compound & symmetry & case & theory & remark & result & measured \\
\hline
Y$_{3}$Zn$_{11}$ & #71 & - & r²SCAN & - & elastic constant (C44) 55.9 GPa; elastic constant (C55) 40.2 GPa; elastic constant (C66) 59.0 GPa & - \\
SmFeSi & #129 & (001)-oriented surface, terminated by Sm over Si & r²SCAN & - & work function 2.34 eV & - \\
Ba$_{2}$YScS$_{5}$ & #36 & temperature: 300 K & r2SCAN+rVV10 & - & lattice thermal conductivity 2.2 W/(m K); isotopically pure lattice thermal conductivity 2.2 W/(m K); lattice thermal conductivity in 100 nm grains 1.6 W/(m K); lattice thermal diffusivity 1.5 mm²/s; isochoric heat capacity 1.48 MJ/(m³ K); heat capacity weighted anharmonic linewidth percent of frequency 2.0 & - \\
HfZr$_{2}$NiIr$_{2}$Ga$_{3}$ & #38 & - & r²SCAN & - & field gradient Vzz (Zr) 6.46 ×10²¹ V/m²; field gradient's asymmetry (Zr) 0.39 & - \\
AlTaO$_{4}$ & #12 & Ta-on-Al antisite defect & r2SCAN with HSE06 band edges & - & unpaired electrons (charge +2) 0.00; unpaired electrons (charge +1) 1; unpaired electrons (charge 0) 0.00; unpaired electrons (charge -1) 1 & - \\
SrBiFeTiO$_{6}$ & #146 & - & PBEsol+DMFT & not the ground state & largest lasting moment of a d shell in the paramagnet 4.677 μB; largest instantaneous moment of a d shell 4.708 μB & - \\
geikielite (MgTiO$_{3}$) & #148 & - & r2SCAN+D3 & - & bulk modulus 184 GPa & bulk modulus = 161 GPa (single crystal, high-pressure single-crystal X-ray diffraction) \\
BiCuOTe & #129 & - & r²SCAN & - & density 8.84 g/cm³; energy above competing phases 24 meV/atom; cohesive energy 3.42 eV/atom & - \\
Fr$_{2}$SeBr$_{4}$Cl$_{2}$ & #139 & - & r2SCAN+rVV10 & - & mean Bader charge (Fr) 0.87 e; mean Bader charge (Se) 1.01 e; mean Bader charge (Br) -0.42 e; mean Bader charge (Cl) -0.52 e & - \\
Li2MnS3 & C2/m & - & r²SCAN & - & distance to the next valence band of its spin 0.01 eV & - \\
Mo$_{2}$TeSe$_{3}$ & #12 & - & r2SCAN+D3(BJ) & - & energy of formation -0.62 eV per atom & - \\
La$_{2}$SnAs & #63 & - & r2SCAN+rVV10 & - & plasma frequency 2.19 eV; rms Fermi velocity 3.33 ×10⁵ m/s; resistivity times mean free path 38.8 ×10⁻¹⁶ Ω m²; lowest plasma frequency 1.69 eV; highest plasma frequency 2.79 eV; resistivity times mean free path along best axis 23.1 ×10⁻¹⁶ Ω m² & - \\
Sr$_{2}$IrZn & #160 & - & r2SCAN+rVV10 & - & interband ε2 (0.5 eV) 17; interband ε2 (0.75 eV) 23; interband ε2 (1 eV) 24; interband ε2 (1.25 eV) 19; interband ε2 (1.5 eV) 12; interband ε2 (2 eV) 9.8 & - \\
KTP-type RbSnO(AsO$_{4}$) & - & - & r²SCAN & - & mean Bader basin volume (Rb) 26.4 Å³; mean Bader basin volume (Sn) 9.9 Å³; mean Bader basin volume (As) 7.7 Å³; mean Bader basin volume (O) 16.2 Å³ & - \\
MgZnO2 & Pmc21 & Li on Zn's site & r2SCAN with HSE06 band edges & further charges may be stable & zero phonon line (electron capture at charge 0) 2.65 eV; relaxation energy (electron capture at charge 0) 0.88 eV; mean phonon energy (electron capture at charge 0) 55 meV; lower bound on the Huang Rhys factor (electron capture at charge 0) 16.0; classical barrier to nonradiative capture (electron capture at charge 0) 0.90 eV; emission peak if radiative (electron capture at charge 0) 1.77 eV & - \\
La$_{2}$MgPt$_{3}$Si$_{4}$ & #115 & - & r²SCAN & - & quadrupole coupling size (Mg) 4.01 MHz; highest NQR line (Mg) 1.20 MHz & - \\
Cs2CO3 & P21/c & neutral Cs vacancy (12-fold site), 24-atom cell & r²SCAN & - & largest spin moment on one atom 0.076 μB & - \\
YNi(SO$_{4}$)(OH)$_{3}$ & #62 & - & r2SCAN+U & - & volume 10.0 Å³ per atom & volume = 10.02 Å³/atom (293 K, diffraction) \\
alpha-HgI2 & P42/nmc & - & HSE06 with spin–orbit coupling & - & undoped conductivity over relaxation time (a, 900 K) 8.7e-05 ×10¹⁸ per Ω m s; undoped conductivity over relaxation time (c, 900 K) 6.9e-05 ×10¹⁸ per Ω m s & - \\
Rb$_{2}$Te$_{3}$ & #62 & Te-site Br, 4c site (0.01, 0.25, 0.7), most favorable growth conditions for this defect & r2SCAN+rVV10 with HSE06 band edges & - & formation energy with Fermi level at valence band top (charge +1) 0.33 eV; formation energy with Fermi level at valence band top (charge 0) 0.91 eV; formation energy with Fermi level at valence band top (charge -1) 1.55 eV & - \\
Mg$_{3}$SnSe$_{4}$ & #121 & - & r2SCAN+rVV10 & - & mean electron mass 0.58 electron masses & - \\
CaIn$_{2}$Te$_{4}$ & #97 & - & r2SCAN+rVV10 & - & energy above hull 65 meV/atom; cohesive energy 3.29 eV/atom; density 5.49 g/cm³; formation energy with spin-orbit coupling -0.780 eV/atom & - \\
alpha-PdSn$_{2}$ & - & Sn 3d photoelectron line, reference: white tin, in space group 141 & r²SCAN & - & binding energy from the Fermi level 485.22 eV; binding energy shift 0.32 eV; initial state part of the shift 0.21 eV; screening part of the shift 0.11 eV & - \\
BaCu(SeO3)2 & C2/c & (010) surface, ending in half a plane of O over half a plane of O and 2 O, from the bulk band edges & r²SCAN & - & surface ionization energy 5.51 eV & - \\
La$_{2}$Cu$_{2}$Ag$_{3}$ & #12 & - & r²SCAN & - & field gradient Vzz (La) 4.17 ×10²¹ V/m²; field gradient's asymmetry (La) 0.37; quadrupole coupling size (La) 20.7 MHz; highest NQR line (La) 4.38 MHz; field gradient Vzz (Cu) 5.28 ×10²¹ V/m²; field gradient's asymmetry (Cu) 0.73 & - \\
ZnVF6 & R-3m & - & WC & - & net moment 0.12 μB per atom & - \\
Ag$_{6}$TeO$_{6}$ & #148 & - & r²SCAN & - & static permittivity 14.2 & - \\
VNbO$_{4}$ & #119 & - & PBEsol & - & density of states within about 0.4 eV of the Fermi level 0.538 states/eV per atom; spin polarisation near the Fermi level 87.42 %; largest spin moment on one atom 1.439 μB & - \\
Ba$_{3}$SnNb$_{2}$O$_{9}$ & #164 & - & r²SCAN & - & mean electron mass 2.50 electron masses & - \\
stannite Cu$_{2}$CdGeTe$_{4}$ (110)/orthorhombic Al$_{4}$CO$_{4}$ (010) & - & - & r2SCAN+rVV10 with HSE06 band edges & - & valence offset (film less substrate) 3.03 eV; conduction offset (film less substrate) -1.65 eV & - \\
MnTeS & P3m1 & - & r2SCAN+DMFT at 600 K with a fixed double counting, paramagnetic & - & paramagnet's gap by DMFT 0.0 eV; largest instantaneous local moment along one axis by DMFT 3.25 μB; lasting local moment by DMFT 2.97 μB & - \\
Sc$_{2}$Co$_{2}$AgZn$_{5}$ & #127 & - & r²SCAN & - & quadrupole coupling size (Co) 23.4 MHz; highest NQR line (Co) 5.00 MHz; field gradient Vzz (Ag) 0.99 ×10²¹ V/m²; field gradient's asymmetry (Ag) 0.00 & - \\